| compound | symmetry | lab value | method | remark | heat of formation [eV atom⁻¹] |
|---|---|---|---|---|---|
| ScBeKF6 | P2_1/m | - | r2SCAN meta-GGA | - | -3.78 |
| Cu2Pt6Ca3Ba | R3m | - | vdW-DF-cx | doubtful: it includes the strain energy of another functional's geometry | -0.76 |
| RhLiK2H6 | P-3m1 | - | r2SCAN meta-GGA | - | -0.48 |
| AuPtS2 | P2/m | - | HSE06 hybrid DFT | doubtful: it includes the strain energy of another functional's geometry | -0.26 |
| Ta4CoSi | I422 | - | PET-OMat-S (machine-learned potential) | - | -0.41 |
| Hf6NiGa2 | P-62m | - | r2SCAN meta-GGA | - | -0.42 |
| Nb2C | Pnma | Nb2C (phase not stated): formation enthalpy = -190 kJ/mol, or -0.65641 eV/atom (298 K) | r2SCAN+rVV10 | - | -0.60 |
| SnAu3In | Pmmn | - | DFT (PBEsol) | - | -0.17 |
| AgPd6Mg2 | P4_2/mnm | - | r2SCAN meta-GGA | - | -0.41 |
| Al2NiCo2 | R3m | - | DFT-LDA | doubtful: it includes the strain energy of another functional's geometry | -0.36 |
| InGaTiF6 | C2 | - | r2SCAN+U | - | -2.78 |
| antifluorite ReK2Cl6 | - | formation enthalpy = -1333 kJ/mol, or -1.535 eV/atom (solution thermochemistry) | r2SCAN+rVV10 | - | -1.63 |
| Ir2B | P6_3/mmc | - | r2SCAN+SOC | - | -0.13 |
| NbTi5C5 | C2/m | - | r2SCAN meta-GGA | - | -0.91 |
| AlAg2Sr2 | C2/m | - | r2SCAN meta-GGA | - | -0.26 |
| AuIn2 | Fm-3m | formation enthalpy = -18 kcal/mol, or -0.26 eV/atom (298.15 K) | r2SCAN meta-GGA | - | -0.31 |
| Na2Sb2SeS3 | R-3m | - | PET-OMAD-S (machine-learned potential) | doubtful: the cell's symmetry or starting geometry may have kept it from a lower structure | -0.65 |
| α-SeO2 | - | formation enthalpy = -225 kJ/mol, or -0.778 eV/atom (298 K, Kubaschewski thermochemical tables) | rev-vdW-DF2 | - | -0.75 |
| ZnLaCaSbO6 | Cm | - | SevenNet-0+D3(BJ) (machine-learned potential) | - | -2.44 |
| HfSbSiSe6 | P-1 | - | r2SCAN+rVV10 | - | -0.69 |
| BaIn2ZrCl8 | P2/m | - | r2SCAN+rVV10 | - | -1.94 |
| Ta2Na2Se3S | P3m1 | - | DFT-LDA | - | -1.09 |
| YNi2Ga | P63/mmc | - | DFT (PBEsol) | - | -0.57 |
| Rh5GdSi3 | P6_3/m | - | r2SCAN meta-GGA | - | -1.01 |